Calculated properties

## NaTl-type LiCd [Fd-3m]
DFT-PBEsol results
lowest ω_opt(Γ) (< 0 if imaginary): 119.6 1/cm
mean coefficient of linear thermal expansion at T = 300 K: 25.90 ×10⁻⁶ K⁻¹
Grüneisen parameter at 300 K: 1.504
heat capacity at 300 K under constant pressure: 48.14 J/(mol K)
S(298.15 K): 70.24 J/(mol K)
observed: linear thermal expansion coefficient 38 10⁻⁶/K (293 K)

## half-Heusler HfPtGe
DFT-PBEsol results
lowest ω_opt(Γ) (< 0 if imaginary): 173.0 1/cm
mean electronic dielectric constant ε_∞: 16.85
mean coefficient of linear thermal expansion at T = 300 K: 6.699 ×10⁻⁶ K⁻¹
Grüneisen parameter at 300 K: 1.603
heat capacity at 300 K under constant pressure: 72.09 J/(mol K)
S(298.15 K): 105.72 J/(mol K)

## ordered Cd₀.₅Hg₀.₅Se [R3m]
DFT-PBEsol results
lowest ω_opt(Γ) (< 0 if imaginary): 25.75 1/cm
mean coefficient of linear thermal expansion at T = 300 K: 3.475 ×10⁻⁶ K⁻¹
Grüneisen parameter at 300 K: 0.384
heat capacity at 300 K under constant pressure: 48.40 J/(mol K)
S(298.15 K): 92.82 J/(mol K)

## GaScIn₂N₄ [R3̄m]
DFT-PBEsol results
lowest ω_opt(Γ) (< 0 if imaginary): 88.33 1/cm
mean coefficient of linear thermal expansion at T = 300 K: 11.63 ×10⁻⁶ K⁻¹
α_⊥c(300 K): 12.15 ×10⁻⁶ K⁻¹
linear expansion coefficient α_∥c at 300 K: 10.58 ×10⁻⁶ K⁻¹
Grüneisen parameter at 300 K: 2.301
heat capacity at 300 K under constant pressure: 167.76 J/(mol K)

## ordered Sc₀.₅Al₀.₅N [P4̄m2]
DFT-PBEsol results
lowest ω_opt(Γ) (< 0 if imaginary): 268.9 1/cm
mean coefficient of linear thermal expansion at T = 300 K: 3.273 ×10⁻⁶ K⁻¹
Grüneisen parameter at 300 K: 0.710
heat capacity at 300 K under constant pressure: 34.72 J/(mol K)
S(298.15 K): 27.78 J/(mol K)

## L12 LaPd₃ [Pm3̄m]
DFT-PBEsol results
lowest ω_opt(Γ) (< 0 if imaginary): 103.0 1/cm
mean coefficient of linear thermal expansion at T = 300 K: 13.15 ×10⁻⁶ K⁻¹
Grüneisen parameter at 300 K: 2.275
heat capacity at 300 K under constant pressure: 100.56 J/(mol K)
S(298.15 K): 164.60 J/(mol K)

## anatase titanium(IV) oxide (TiO2), P = 7.5 GPa
DFT-PBEsol results
lowest ω_opt(Γ) (< 0 if imaginary): 152.6 1/cm
mean coefficient of linear thermal expansion at T = 300 K: 3.734 ×10⁻⁶ K⁻¹
Grüneisen parameter at 300 K: 0.783
heat capacity at 300 K under constant pressure: 54.75 J/(mol K)
S(298.15 K): 49.98 J/(mol K)
observed: TiO2 (anatase, I41/amd) at ambient pressure: linear thermal expansion coefficient 10.2 10⁻⁶/K (polycrystal), heat capacity 55.27 J/(mol K) (298.15 K), standard entropy 49.92 J/(mol K) (298 K); TiO2 (phase not stated) at ambient pressure: Grüneisen parameter 1.72

## 4H-germanium (Ge) [P6₃/mmc]
DFT-PBEsol results
lowest ω_opt(Γ) (< 0 if imaginary): 42.42 1/cm
mean coefficient of linear thermal expansion at T = 300 K: 5.912 ×10⁻⁶ K⁻¹
α_⊥c(300 K): 5.751 ×10⁻⁶ K⁻¹
linear expansion coefficient α_∥c at 300 K: 6.234 ×10⁻⁶ K⁻¹
Grüneisen parameter at 300 K: 0.715
heat capacity at 300 K under constant pressure: 23.21 J/(mol K)
observed: Ge (Fd-3m): linear thermal expansion coefficient 5.7 10⁻⁶/K (300 K), linear thermal expansion coefficient 5.8 10⁻⁶/K (p-type), Grüneisen parameter 0.8 (298 K); Ge (diamond, Fd-3m): linear thermal expansion coefficient 5.9 10⁻⁶/K, heat capacity 22.5 J/(mol K) (273 to 373 K)

## half-Heusler MgCuBi [F4̄3m]
DFT-PBEsol results
lowest ω_opt(Γ) (< 0 if imaginary): 142.8 1/cm
mean coefficient of linear thermal expansion at T = 300 K: 16.96 ×10⁻⁶ K⁻¹
Grüneisen parameter at 300 K: 1.745
heat capacity at 300 K under constant pressure: 74.16 J/(mol K)
S(298.15 K): 116.40 J/(mol K)

## scheelite-type potassium tetraoxotechnetate(VII) (KTcO4)
DFT-PBEsol results
lowest ω_opt(Γ) (< 0 if imaginary): 63.68 1/cm
mean coefficient of linear thermal expansion at T = 300 K: 42.66 ×10⁻⁶ K⁻¹
Grüneisen parameter at 300 K: 1.512
heat capacity at 300 K under constant pressure: 121.86 J/(mol K)
S(298.15 K): 162.24 J/(mol K)
observed: heat capacity 123.3 J/(mol K) (298.15 K, low-temperature calorimetry), standard entropy 164.78 J/(mol K) (298 K)

## SrCd₂Sb₂ [P3̄m1]
DFT-PBEsol results
lowest ω_opt(Γ) (< 0 if imaginary): 42.45 1/cm
mean coefficient of linear thermal expansion at T = 300 K: 14.19 ×10⁻⁶ K⁻¹
Grüneisen parameter at 300 K: 1.321
heat capacity at 300 K under constant pressure: 124.35 J/(mol K)
S(298.15 K): 239.75 J/(mol K)

## AlB2-type lutetium diboride (LuB2)
DFT-PBEsol results
lowest ω_opt(Γ) (< 0 if imaginary): 362.4 1/cm
mean coefficient of linear thermal expansion at T = 300 K: 6.029 ×10⁻⁶ K⁻¹
α_⊥c(300 K): 5.077 ×10⁻⁶ K⁻¹
linear expansion coefficient α_∥c at 300 K: 7.934 ×10⁻⁶ K⁻¹
Grüneisen parameter at 300 K: 1.261
heat capacity at 300 K under constant pressure: 53.40 J/(mol K)

## antifluorite sodium monoxide (Na2O), P = 7.5 GPa
DFT-PBEsol results
lowest ω_opt(Γ) (< 0 if imaginary): 276.6 1/cm
mean coefficient of linear thermal expansion at T = 300 K: 15.24 ×10⁻⁶ K⁻¹
Grüneisen parameter at 300 K: 1.290
heat capacity at 300 K under constant pressure: 65.19 J/(mol K)
S(298.15 K): 64.50 J/(mol K)
observed: Na2O (C1 type, Fm-3m) at ambient pressure: heat capacity 68.2 J/(mol K) (298 K); Na2O (Fm-3m) at ambient pressure: standard entropy 75.1 J/(mol K) (298 K)

## marcasite-type osmium diphosphide (OsP2) [Pnnm]
DFT-PBEsol results
lowest ω_opt(Γ) (< 0 if imaginary): 155.5 1/cm
mean coefficient of linear thermal expansion at T = 300 K: 4.375 ×10⁻⁶ K⁻¹
Grüneisen parameter at 300 K: 1.268
heat capacity at 300 K under constant pressure: 62.19 J/(mol K)
S(298.15 K): 61.38 J/(mol K)
observed: heat capacity 71.14 J/(mol K) (orthorhombic, 298 K), standard entropy 20 cal/(mol K) (298 K)

## YNi2P2 [I4/mmm]
DFT-PBEsol results
lowest ω_opt(Γ) (< 0 if imaginary): 143.9 1/cm
mean coefficient of linear thermal expansion at T = 300 K: 11.33 ×10⁻⁶ K⁻¹
Grüneisen parameter at 300 K: 2.013
heat capacity at 300 K under constant pressure: 114.65 J/(mol K)
S(298.15 K): 132.50 J/(mol K)

## orthorhombic dicalcium silicide (Ca2Si) [Pnma]
PET-OMAD-S (machine-learned potential) results
lowest ω_opt(Γ) (< 0 if imaginary): 96.65 1/cm
mean coefficient of linear thermal expansion at T = 300 K: 19.51 ×10⁻⁶ K⁻¹
Grüneisen parameter at 300 K: 1.415
heat capacity at 300 K under constant pressure: 72.15 J/(mol K)
S(298.15 K): 97.41 J/(mol K)